Simulation summary

TaNb (Pm-3m) by r2SCAN meta-GGA => computed VBM–CBM gap 0.00 eV
SnO2 (tin dioxide) (P21/c) by optB88-vdW (remark: doubtful: it relaxed to a cell whose proportions differ from the given one's by over 8%) => computed VBM–CBM gap 0.63 eV [experiment: SnO2 (rutile, P42/mnm): band gap 3.59 eV (direct forbidden)]
AlGaSc2N4 (I-4), uniaxially strained by -1.5% along [110] by evGW0@r2SCAN => computed VBM–CBM gap 4.13 eV
Ba4LiSb3O12 (Im-3m) by GW (G₀W₀@r2SCAN) => computed VBM–CBM gap 4.03 eV
ULa2Cs2S6 (C2/m) by HSE06 hybrid DFT => computed VBM–CBM gap 2.72 eV
Pt4ScCa3 (P4/mmm) by LDA (VWN) => computed VBM–CBM gap 0.00 eV
alpha-Bi2O3 (P21/c), -1% uniaxial strain along [100] by GW (G₀W₀@HSE06) => computed VBM–CBM gap 3.53 eV [experiment: unstrained Bi2O3 (α, monoclinic, P21/c): band gap 2.8 eV]
AgMgSeSO6 (Cm) by r2SCAN meta-GGA => computed VBM–CBM gap 0.00 eV
Cd5MgAs4 (Ibca) by HSE06 hybrid DFT => computed VBM–CBM gap 0.40 eV
CsIBr6 (C2/m) by HSE06 hybrid DFT => computed VBM–CBM gap 1.89 eV
Ca4PAsI2 (P2/m) by N12 => computed VBM–CBM gap 1.37 eV
(010)-oriented AgNiSe3 surface (C2/m), thickness t = 17.3 Å by BEEF-vdW => computed VBM–CBM gap 0.00 eV
CaSiN2 (I-42d) by HSE12 => computed VBM–CBM gap 5.85 eV [experiment: CaSiN2 (Pbca): optical gap 4.5 eV (at an unstated temperature, by diffuse reflectance)]
Ag2S (silver sulfide) (P43212) by HSE06 hybrid DFT => computed VBM–CBM gap 0.36 eV [experiment: Ag2S (α, monoclinic): band gap 1.0 eV (298 K, approximate)]
Ca3OSe2 (C2/c) by HSE06 hybrid DFT => computed VBM–CBM gap 3.83 eV
Zn6S5Se (R3m) by HSE06 hybrid DFT => computed VBM–CBM gap 2.77 eV
RhCuCsF6 (Imma) by HSE06 hybrid DFT => computed VBM–CBM gap 3.26 eV
CuGe6Te7 (R-3) by r2SCAN+rVV10 => computed VBM–CBM gap 0.00 eV
Al4SiGeS10 (P1) by HSE06 hybrid DFT => computed VBM–CBM gap 3.19 eV
CuIF6 (P3m1) by HSE06 hybrid DFT => computed VBM–CBM gap 0.00 eV
PtCoGe (P21/m) by r2SCAN meta-GGA => computed VBM–CBM gap 0.00 eV
C10H2F4O2S (P-1), 1 GPa by GW (G₀W₀@r2SCAN) => computed VBM–CBM gap 5.45 eV
KHgSe (C2/m), (001) surface, 7.2 Å film by HSE06@PBE => computed VBM–CBM gap 1.50 eV
PdTe (R3m) by HSEsol => computed VBM–CBM gap 0.00 eV [experiment: PdTe (P63/mmc): band gap 0 eV (a metal, no gap)]